formula, space group, case, theory, remark, result, experimental value
Hf₂BSb, "P6₃/mmc, no. 194", -, DFT (r2SCAN), -, mean interband ε″ (800–2500 nm) 26, -
Na₃TcF₈, "Pm3̄m, no. 221", -, DFT (r2SCAN), -, E_hull 19 meV/atom; cohesion energy 4.04 eV atom⁻¹; ρ 3.75 g/cm³, -
MgAg₂, "Cmcm, no. 63", -, DFT (r2SCAN), -, CIE 1976 lightness 91; a* 3; CIELAB yellow-blue coordinate b* 11; C*_ab 12, -
C6H8NO3P, P21, -, r²SCAN+rVV10, -, E_hull 132 meV/atom; cohesion energy 4.87 eV atom⁻¹; ρ 1.61 g/cm³, -
K₂Ca(SO₄)₂, "R3̄m, no. 166", -, DFT (r2SCAN), -, CBM effective mass 0.73 mₑ, -
AlGeTe3, Cmc21, -, r²SCAN+rVV10, -, volume-normalised absorption cross-section of a small spherical particle in water over 400–700 nm 6.1 μm²/μm³; volume-normalised absorption cross-section of a small spherical particle in water over 700–1350 nm 5.6 μm²/μm³, -
NbVCrAl, "Ama2, no. 40", -, DFT (r2SCAN), -, cell volume per atom 14.4 A^3/atom, -
BaSnS3, Pnma, "N on S's site, site 4c at 0.47 0.25 0.1", r²SCAN+rVV10 with HSE06 band edges, further charges may be stable, ε(+1/-1) − E_v 0.79 eV; E_c − ε(+1/-1) 0.90 eV, -
Ca₂Rh₃CuSb₄, "P4̄m2, no. 115", -, DFT (r2SCAN), -, Ca 3d projected DOS at the Fermi level (states/eV per Ca atom) 0.31; Rh 4d projected DOS at the Fermi level (states/eV per Rh atom) 0.61; Cu 3d projected DOS at the Fermi level (states/eV per Cu atom) 0.14; Sb 5s projected DOS at the Fermi level (states/eV per Sb atom) 0.059; Sb 5p projected DOS at the Fermi level (states/eV per Sb atom) 0.40, -
Na₃CrO₄, "P2₁, no. 4", -, r²SCAN+U, -, cell volume per atom 14.6 A^3/atom, -
AuBiOS, "Cmme, no. 67", "N_O defect, 25% N", DFT (LDA), -, DOS within ~0.4 eV of E_F 0.265 states/eV per atom, -
manganese monogermanide, "C2/m, no. 12", -, DFT (r2SCAN), -, largest sphere-integrated spin magnetisation 3.80 μB, "MnGe (B20, P213): ordered moment = 1.81 μB (for Mn, neutron powder diffraction)"
AgGaSnTe₄, "I4̄, no. 82", -, DFT (r2SCAN), -, n (E ⊥ c) 3.226; refractive index n_c (E ∥ c) 3.291, -
Hg₄CdTeSe₄, "I4̄m2, no. 119", -, r²SCAN+rVV10, -, ρ 7.52 g/cm³; energy relative to the most stable decomposition products 23 meV/atom; cohesion energy 2.07 eV atom⁻¹; electronic density of states at the Fermi level N(E_F) 0.01 per eV per atom, -
melt-quenched amorphous Ge₂₈Sb₁₉Te₂₈Se₂₅, -, -, r²SCAN+rVV10, a learned potential made the glass, harmonic heat capacity at 500 K 0.249 J g⁻¹ K⁻¹; harmonic heat capacity at 600 K 0.250 J g⁻¹ K⁻¹, -
BaIrRhB₂, "I4̄m2, no. 119", -, DFT (r2SCAN), -, unit-cell edge length a 3.922 angstrom; c 11.46 angstrom, -
Mn₂Ge, "P6₃/mmc, no. 194", -, DFT (r2SCAN), -, shear modulus G 45 GPa; E 115 GPa, -
Mg₃Ga₁₂Sn, "P4/mmm, no. 123", -, DFT (r2SCAN), -, Drude plasma frequency 8.17 eV; root-mean-square Fermi velocity 12.0 ×10⁵ m/s; figure of merit ρ_0λ 9.25 ×10⁻¹⁶ Ω m²; lowest plasma frequency ω_p 7.45 eV; maximum plasma frequency 8.51 eV; ρλ product along the best axis 8.65 ×10⁻¹⁶ Ω m², -
Pd₅Cu₄Au, "P4/mmm, no. 123", -, DFT (r2SCAN), -, "resistivity × MFP, worst axis 12.2 ×10⁻¹⁶ Ω m²", -
Cu4HfTe4, I-42m, -, hybrid DFT (HSE06), -, electronic contribution to the dielectric constant 8.55; n 2.92; refractive index anisotropy (Δn) 0.020; reflectance in the transparent region below the gap 0.241; electronic polarizability α_e 37.2 Å³ per formula unit, -
CsAs2Se3, Pnma, "As vacancy, site 4c at 0.49 0.25 0.78", r²SCAN+rVV10 with HSE06 band edges, -, ε(-1/-3) − E_v 1.35 eV; E_c − ε(-1/-3) 0.73 eV, -
Al₂SbAs(100), "P4̄m2, no. 115", "top layer AlSb, then AlAs, from the bulk band edges", hybrid DFT (HSE06), -, E_vac − E_CBM 4.10 eV, -
Cd₅S₃Te₂, "I4̄m2, no. 119", -2.25% uniaxial strain along [001], Stillinger-Weber (force field), -, cell volume per atom 28.0 A^3/atom, -
Ba2HgSbO6, Fm-3m, -, r²SCAN+rVV10, -, cell volume per atom 14.7 A^3/atom, -